Calculations on cinnabar-type HgO with GW (G₀W₀@r²SCAN) yield a QP weight at the VBM of 0.74 and a renormalisation factor Z at the conduction-band minimum of 0.78.

Calculations on YAl7N8 [Cm] with GW (G₀W₀@r²SCAN) yield a QP weight at the VBM of 0.79, a renormalisation factor Z at the conduction-band minimum of 0.83 and a calculated Eg (with SOC) of 5.04 eV.

Calculations on SrIr2O6 [P-31m] with GW (G₀W₀@r²SCAN) yield a QP weight at the VBM of 0.65 and a renormalisation factor Z at the conduction-band minimum of 0.64.

With GW (G₀W₀@r²SCAN), we obtain for Hf2Pd2AlBi [I-42d] a QP weight at the VBM of 0.76 and a renormalisation factor Z at the conduction-band minimum of 0.76.

With GW (G₀W₀@r²SCAN), we obtain for BiCuZrS4 [Imma] a QP weight at the VBM of 0.72 and a renormalisation factor Z at the conduction-band minimum of 0.74.

Calculations on AgIn2AsS2 [I-4m2] with GW (G₀W₀@HSE06) yield a QP weight at the VBM of 0.77 and a renormalisation factor Z at the conduction-band minimum of 0.80.

Calculations on Li4Ta3NbO12 [R3] with GW (G₀W₀@r²SCAN) yield a QP weight at the VBM of 0.76, a renormalisation factor Z at the conduction-band minimum of 0.80 and a calculated Eg (with SOC) of 5.55 eV. Experiment gives LiNb0.25Ta0.75O3 (alloy, R3c) a band gap of 4.18 eV (diffuse reflectance).